r2SCAN run on Nd2MoO4(SeO3)2 (P-1) finished: atomic volume = 14.6 Å³/atom [observed: volume = 14.46 Å³/atom (293 K, diffraction)]
PBEsol run on NaCl-type gallium monotelluride finished: atomic volume = 24.2 Å³/atom [observed: GaTe (C2/m): volume = 29.94 Å³/atom (diffraction)]
r²SCAN+rVV10 run on ZnAl2SnO5 (C2/m) finished: atomic volume = 11.3 Å³/atom
r2SCAN run on trigonal NaLiHfF₆ (#163) finished: atomic volume = 13.0 Å³/atom
r2SCAN run on trigonal K₃PaU₂O₉ (#164) finished: atomic volume = 16.1 Å³/atom
r2SCAN run on Ni2CuAl (Cmmm) finished: atomic volume = 11.3 Å³/atom
PET-MAD-S 1.6 (machine-learned potential) run on Cd3ZnS2Te2 (R3m), +0.5% biaxial strain in the (0001) plane finished: atomic volume = 28.6 Å³/atom
optB86b-vdW run on monoclinic Nb₂PtTe₆ (#12) finished: atomic volume = 26.3 Å³/atom
rVV10 run on monoclinic HfTeSe (#12), -0.75% (100) biaxial strain finished: atomic volume = 28.5 Å³/atom
r2SCAN run on rhombohedral CaCdC₂N₄ (#166), SL with (m, n) = (1, 1) finished: atomic volume = 13.9 Å³/atom
r2SCAN run on orthorhombic La₃Au₄Zn₄ (#71) finished: atomic volume = 21.7 Å³/atom
r²SCAN+rVV10 run on C8H6N4O2 (P21/c) finished: atomic volume = 9.4 Å³/atom
r2SCAN run on monoclinic BaCdTiSe₄ (#11), +2% (100) biaxial strain finished: atomic volume = 30.1 Å³/atom
r2SCAN run on orthorhombic Cr₅Ir₆Ga (#71) finished: atomic volume = 13.7 Å³/atom
r²SCAN+rVV10 run on monoclinic BaCaNi (#12) finished: atomic volume = 34.6 Å³/atom
r²SCAN+rVV10 run on triclinic CaBi(PO₄)Cl₂ (#2) finished: atomic volume = 17.9 Å³/atom